crystal & symmetry & functional & remark & incompressibility [GPa] & measured \\
\hline
Hf₂Ti₄CN₅ & #156 & PET-MAD-S 1.6 (machine-learned potential) & - & 243 & - \\
Ba₂DyReO₆ & #225 & r2SCAN & - & 157 & - \\
HfTi2Cr2N5 & R-3m & PET-OMat-S (machine-learned potential) & not the ground state & 226 & - \\
NbMnGa & I4mm & PET-OMat-S (machine-learned potential) & - & 120 & - \\
LaPdSi₂ & #63 & r2SCAN & - & 111 & - \\
Ca₂PdPt & #123 & r2SCAN & - & 71 & - \\
Ga2BAs2Sb & Imm2 & PET-MAD-S 1.6 (machine-learned potential) & - & 76 & - \\
2H-CdI₂ & - & r2SCAN+rVV10 & - & 19 & bulk modulus = 18.04 GPa (CdI2 type, 298 K, isothermal, Hill average of single-crystal elastic constants, Brillouin scattering) \\
NaPO₃NH₃ & #173 & r2SCAN & - & 44 & - \\
BaMg2In2 & P4/nmm & r2SCAN & - & 35 & - \\
LaLuV₂O₈ & #119 & CHGNet 0.3.0 (machine-learned potential) & - & 111 & - \\
Sn₄O(PO₄)₂ & #14 & r2SCAN & - & 19 & - \\
MgMoPd6 & P4/mmm & r2SCAN & - & 183 & - \\
CoIr₇ & #225 & r2SCAN & - & 349 & - \\
Sc₃GaO & #47 & PBEsol & - & 99 & - \\
ZrSiS & #129 & PBEsol & - & 141 & bulk modulus = 141 GPa (tetragonal PbFCl-type, high-pressure synchrotron XRD) \\
LuTc2 & P63/mmc & r2SCAN & - & 190 & - \\
CoNi₃ & #44 & r2SCAN & - & 222 & - \\
Hg₇Cd₄MoTe₈S₄ & #1 & r2SCAN+rVV10 & - & 45 & - \\
CoFeF4 & P21/c & r2SCAN+U & - & 113 & - \\
AgBGeO4 & I-4 & PBEsol & - & 124 & - \\
BiCu₃Se₄ & #31 & r2SCAN & - & 63 & - \\
CaHg3 & P63/mmc & r2SCAN & - & 44 & - \\
La₂CuGe & #11 & r2SCAN & - & 54 & - \\